Computed values

compound, space group, case, functional, result, expt.
RuRh2Pt, "I-4m2, #119", -, r²SCAN, lattice constant a 3.816 Å; lattice constant c 7.703 Å, -
Ca3Fe2Si3O12 garnet, -, -, GGA-PBE, lattice constant a 12.189 Å, "a = 12.048 Å (andradite, synthetic end member)"
Mg2HfZrN4, "P2/m, #10", -, HSE, lattice constant a 5.435 Å; lattice constant b 3.193 Å; lattice constant c 5.530 Å; density 6.886 g/cm³; mean distance to the nearest neighbour 2.221 Å; β of the conventional cell 109.8 °, -
PdCu4, "P4_2/m, #84", -, GGA-PBEsol, lattice constant a 5.807 Å; lattice constant c 7.157 Å; density 9.924 g/cm³; mean distance to the nearest neighbour 2.525 Å, "a = 5.826, c = 7.328 Å (diffraction)"
NiAu2, "I4/mmm, #139", -, r²SCAN, lattice constant a 2.890 Å; lattice constant c 10.88 Å; density 16.55 g/cm³; mean distance to the nearest neighbour 2.637 Å, -
rocksalt CrN, "Fm-3m, #225", -, HSEsol, lattice constant a 4.106 Å, a = 4.149 Å (face centred cubic)
HfZr6N7, "R-3m, #166", -, r²SCAN, lattice constant a 3.232 Å; lattice constant c 55.65 Å; density 8.151 g/cm³; mean distance to the nearest neighbour 2.280 Å; shortest distance from Hf to its first shell of neighbours 2.247 Å; longest distance from Hf to its first shell of neighbours 2.247 Å, -
B2 TiRu, "Pm-3m, #221", "substitutional Nb on the Ru site, 25% Nb", r²SCAN, lattice constant a 3.108 Å; mean distance from the doped site to its 8 nearest neighbours 2.691 Å; change in volume per atom 4.081 %, -
SnGe9, "Imm2, #44", -, r²SCAN, lattice constant a 4.078 Å; lattice constant b 20.40 Å; lattice constant c 5.765 Å, -
Nb4Mn, "I4/m, #87", +2% biaxial strain in the (001) plane, r²SCAN, lattice constant a 7.361 Å; lattice constant c 3.115 Å; density 8.395 g/cm³; mean distance to the nearest neighbour 2.715 Å; shortest distance from Nb to its first shell of neighbours 2.715 Å; longest distance from Nb to its first shell of neighbours 3.416 Å, -
LaCrP2O8, "P-3, #147", "substitutional Ge on the P site, 1 in 6", r²SCAN, lattice constant a 4.900 Å; lattice constant c 6.907 Å; mean distance from the doped site to its 4 nearest neighbours 1.738 Å; change in volume per atom 0.587 %, -
Ba3As2O8, R-3m, "H substituting for O (2-fold site), 1 in 16", r²SCAN, lattice constant a 5.800 Å; lattice constant c 21.33 Å; mean distance from the doped site to its nearest neighbour 1.955 Å; change in volume per atom 0.259 %, -
PtHg, "P4/mmm, #123", -, vdW-DF2, lattice constant a 3.159 Å; lattice constant c 4.119 Å, "a = 2.971, c = 3.825 Å (diffraction)"
B1 NaF, -, -, r2SCAN0, lattice constant a 4.564 Å, a = 4.61 Å (rocksalt)
In3BAs2Sb2, "P1, #1", "substitutional Fe on the In site (site 1 of 3), 1 in 12", r²SCAN, lattice constant a 4.110 Å; lattice constant b 7.286 Å; lattice constant c 7.477 Å; mean distance from the doped site to its 4 nearest neighbours 2.490 Å; change in volume per atom -2.261 %, -
A15 V3Ir, "Pm-3n, #223", -, HSE06+D3, lattice constant a 4.663 Å, a = 4.785 Å (Cr3Si type)